DFT results

compound  symmetry  system  theory  result  observed
cubic LaRhTe  F-43m, no. 216  -  GGA-PBEsol  lowest optical phonon at the zone centre (negative if imaginary) 103.9 cm⁻¹; mean linear thermal expansion coefficient at 300 K 12.94 10⁻⁶/K; mean Grüneisen parameter at 300 K 2.359; heat capacity at constant pressure at 300 K 74.91 J/(mol K); entropy at 298.15 K 126.72 J/(mol K); birefringence (extraordinary less ordinary index) 0.000  -
rhombohedral BiGaO₃  R3c, no. 161  -  GGA-PBEsol  lowest optical phonon at the zone centre (negative if imaginary) 88.95 cm⁻¹; mean linear thermal expansion coefficient at 300 K 8.834 10⁻⁶/K; mean Grüneisen parameter at 300 K 1.114; heat capacity at constant pressure at 300 K 103.55 J/(mol K); entropy at 298.15 K 118.20 J/(mol K)  -
monoclinic As₂BaSb  C2/m, no. 12  -  GGA-PBEsol  lowest optical phonon at the zone centre (negative if imaginary) 28.55 cm⁻¹; mean linear thermal expansion coefficient at 300 K 14.93 10⁻⁶/K; mean Grüneisen parameter at 300 K 1.140; heat capacity at constant pressure at 300 K 98.20 J/(mol K); entropy at 298.15 K 178.40 J/(mol K)  -
cubic AlAuTi  F-43m, no. 216  -  PET-OMAD-S (machine-learned potential)  lowest optical phonon at the zone centre (negative if imaginary) 227.5 cm⁻¹; mean linear thermal expansion coefficient at 300 K 5.728 10⁻⁶/K; mean Grüneisen parameter at 300 K 1.091; heat capacity at constant pressure at 300 K 68.58 J/(mol K); entropy at 298.15 K 86.91 J/(mol K)  -
orthorhombic ordered Zr₀.₅Hf₀.₅N  Pmmn, no. 59  -  r2SCAN meta-GGA  lowest optical phonon at the zone centre (negative if imaginary) 115.6 cm⁻¹; mean linear thermal expansion coefficient at 300 K 6.507 10⁻⁶/K; mean Grüneisen parameter at 300 K 1.899; heat capacity at constant pressure at 300 K 40.44 J/(mol K); entropy at 298.15 K 42.36 J/(mol K)  -
orthorhombic Al₂As₅Ga₂In  Imm2, no. 44  -  r2SCAN meta-GGA  lowest optical phonon at the zone centre (negative if imaginary) 56.95 cm⁻¹; mean linear thermal expansion coefficient at 300 K 4.966 10⁻⁶/K; mean Grüneisen parameter at 300 K 0.663; heat capacity at constant pressure at 300 K 228.8 J/(mol K); entropy at 298.15 K 314.1 J/(mol K)  -
cubic RuV₃  Pm-3n, no. 223  -  GGA-PBEsol  lowest optical phonon at the zone centre (negative if imaginary) 171.5 cm⁻¹; mean linear thermal expansion coefficient at 300 K 6.482 10⁻⁶/K; mean Grüneisen parameter at 300 K 1.611; heat capacity at constant pressure at 300 K 93.72 J/(mol K); entropy at 298.15 K 104.68 J/(mol K)  -
tetragonal Al₂SeSi  I-42d, no. 122  -  GGA-PBEsol  lowest optical phonon at the zone centre (negative if imaginary) 87.57 cm⁻¹; mean linear thermal expansion coefficient at 300 K 3.617 10⁻⁶/K; mean Grüneisen parameter at 300 K 0.441; heat capacity at constant pressure at 300 K 87.40 J/(mol K); entropy at 298.15 K 110.00 J/(mol K)  -
chalcopyrite copper gallium diselenide (CuGaSe2)  -  at 1 GPa  GGA-PBEsol  lowest optical phonon at the zone centre (negative if imaginary) 62.33 cm⁻¹; mean linear thermal expansion coefficient at 300 K 6.909 10⁻⁶/K; mean Grüneisen parameter at 300 K 0.843; heat capacity at constant pressure at 300 K 94.68 J/(mol K); entropy at 298.15 K 143.76 J/(mol K)  CuGaSe2 (I-42d) at ambient pressure: linear thermal expansion coefficient 13.1 10⁻⁶/K (in the basal plane, 295 K)
Ti2Rh  I4/mmm  -  GGA-PBEsol  lowest optical phonon at the zone centre (negative if imaginary) 179.1 cm⁻¹; mean linear thermal expansion coefficient at 300 K 8.242 10⁻⁶/K; mean Grüneisen parameter at 300 K 1.681; heat capacity at constant pressure at 300 K 70.26 J/(mol K); entropy at 298.15 K 82.08 J/(mol K)  -
SrSnSSe  Pmm2  -  PET-OMAD-S (machine-learned potential)  lowest optical phonon at the zone centre (negative if imaginary) 19.51 cm⁻¹; mean linear thermal expansion coefficient at 300 K 12.49 10⁻⁶/K; mean Grüneisen parameter at 300 K 1.108; heat capacity at constant pressure at 300 K 97.72 J/(mol K); entropy at 298.15 K 166.00 J/(mol K)  -
AuRhO2  R-3m  -  r2SCAN meta-GGA  lowest optical phonon at the zone centre (negative if imaginary) 107.2 cm⁻¹; mean linear thermal expansion coefficient at 300 K 5.603 10⁻⁶/K; thermal expansion coefficient across the c axis at 300 K 4.827 10⁻⁶/K; thermal expansion coefficient along the c axis at 300 K 7.156 10⁻⁶/K; mean Grüneisen parameter at 300 K 1.235; heat capacity at constant pressure at 300 K 76.44 J/(mol K)  -
trigonal BaSi2  P-3m1  -  r2SCAN meta-GGA  lowest optical phonon at the zone centre (negative if imaginary) 138.6 cm⁻¹; mean linear thermal expansion coefficient at 300 K 10.43 10⁻⁶/K; thermal expansion coefficient across the c axis at 300 K 9.907 10⁻⁶/K; thermal expansion coefficient along the c axis at 300 K 11.49 10⁻⁶/K; mean Grüneisen parameter at 300 K 1.141; heat capacity at constant pressure at 300 K 69.54 J/(mol K)  BaSi2 (Pnma): linear thermal expansion coefficient 8.2 10⁻⁶/K (293 to 923 K)
monoclinic O₃SnTi  P2₁/m, no. 11  -  PET-OMAD-S (machine-learned potential)  lowest optical phonon at the zone centre (negative if imaginary) 69.87 cm⁻¹; mean linear thermal expansion coefficient at 300 K 6.521 10⁻⁶/K; mean Grüneisen parameter at 300 K 0.357; heat capacity at constant pressure at 300 K 99.40 J/(mol K); entropy at 298.15 K 116.00 J/(mol K)  -
trigonal MgPb₂Se₃  P-3m1, no. 164  -  PET-OMAD-S (machine-learned potential)  lowest optical phonon at the zone centre (negative if imaginary) 41.82 cm⁻¹; mean linear thermal expansion coefficient at 300 K 15.41 10⁻⁶/K; thermal expansion coefficient across the c axis at 300 K 58.10 10⁻⁶/K; thermal expansion coefficient along the c axis at 300 K -69.97 10⁻⁶/K; mean Grüneisen parameter at 300 K 1.504; heat capacity at constant pressure at 300 K 148.98 J/(mol K)  -
trigonal ordered MgS₀.₅Te₀.₅  P3m1, no. 156  -  GGA-PBEsol  lowest optical phonon at the zone centre (negative if imaginary) 60.10 cm⁻¹; mean linear thermal expansion coefficient at 300 K 4.616 10⁻⁶/K; thermal expansion coefficient across the c axis at 300 K 8.330 10⁻⁶/K; thermal expansion coefficient along the c axis at 300 K -2.811 10⁻⁶/K; mean Grüneisen parameter at 300 K 0.438; heat capacity at constant pressure at 300 K 45.82 J/(mol K)  -
NiAs-type magnesium selenide (MgSe)  P6₃/mmc, no. 194  -  PET-OMAD-S (machine-learned potential)  lowest optical phonon at the zone centre (negative if imaginary) 123.6 cm⁻¹; mean linear thermal expansion coefficient at 300 K 17.00 10⁻⁶/K; thermal expansion coefficient across the c axis at 300 K 15.45 10⁻⁶/K; thermal expansion coefficient along the c axis at 300 K 20.09 10⁻⁶/K; mean Grüneisen parameter at 300 K 1.655; heat capacity at constant pressure at 300 K 48.12 J/(mol K)  MgSe (rock salt, Fm-3m): heat capacity 47.98 J/(mol K) (298 K)
Ni2Si3  P63/mmc  -  PET-OMAD-S (machine-learned potential)  lowest optical phonon at the zone centre (negative if imaginary) 98.51 cm⁻¹; mean linear thermal expansion coefficient at 300 K 10.12 10⁻⁶/K; mean Grüneisen parameter at 300 K 1.757; heat capacity at constant pressure at 300 K 109.00 J/(mol K); entropy at 298.15 K 112.25 J/(mol K)  -
orthorhombic GeSi₄Sn  Imm2, no. 44  -  r2SCAN meta-GGA  lowest optical phonon at the zone centre (negative if imaginary) 82.47 cm⁻¹; mean linear thermal expansion coefficient at 300 K 3.539 10⁻⁶/K; mean Grüneisen parameter at 300 K 0.549; heat capacity at constant pressure at 300 K 127.56 J/(mol K); entropy at 298.15 K 149.16 J/(mol K)  -
antiperovskite Cr₃GaN  -  -  r2SCAN meta-GGA  lowest optical phonon at the zone centre (negative if imaginary) 94.66 cm⁻¹; mean linear thermal expansion coefficient at 300 K 7.274 10⁻⁶/K; mean Grüneisen parameter at 300 K 1.777; heat capacity at constant pressure at 300 K 107.20 J/(mol K); entropy at 298.15 K 121.20 J/(mol K)  -
cubic calcium chloride (CaCl2)  Fm-3m, no. 225  -  GGA-PBEsol  lowest optical phonon at the zone centre (negative if imaginary) 159.6 cm⁻¹; mean Grüneisen parameter at 300 K 2.085; heat capacity at constant pressure at 300 K 74.76 J/(mol K); entropy at 298.15 K 105.90 J/(mol K)  CaCl2 (hydrophilite, Pnnm): standard entropy 104.6 J/(mol K) (298.15 K); CaCl2 (orthorhombic C35, Pnnm): heat capacity 72.61 J/(mol K) (298 K)
orthorhombic Al₂NiTi  Cmcm, no. 63  -  PET-OMAD-S (machine-learned potential)  lowest optical phonon at the zone centre (negative if imaginary) 143.4 cm⁻¹; mean linear thermal expansion coefficient at 300 K 10.51 10⁻⁶/K; mean Grüneisen parameter at 300 K 1.573; heat capacity at constant pressure at 300 K 89.28 J/(mol K); entropy at 298.15 K 96.36 J/(mol K)  -
orthorhombic Al₂InP₂Sb  Imm2, no. 44  -  GGA-PBEsol  lowest optical phonon at the zone centre (negative if imaginary) 55.16 cm⁻¹; mean linear thermal expansion coefficient at 300 K 3.704 10⁻⁶/K; mean Grüneisen parameter at 300 K 0.502; heat capacity at constant pressure at 300 K 132.78 J/(mol K); entropy at 298.15 K 174.90 J/(mol K)  -
NbWMo2  P4/mmm  -  r2SCAN meta-GGA  lowest optical phonon at the zone centre (negative if imaginary) 148.7 cm⁻¹; mean linear thermal expansion coefficient at 300 K 4.880 10⁻⁶/K; thermal expansion coefficient across the c axis at 300 K 4.804 10⁻⁶/K; thermal expansion coefficient along the c axis at 300 K 5.030 10⁻⁶/K; mean Grüneisen parameter at 300 K 1.587; heat capacity at constant pressure at 300 K 94.72 J/(mol K)  -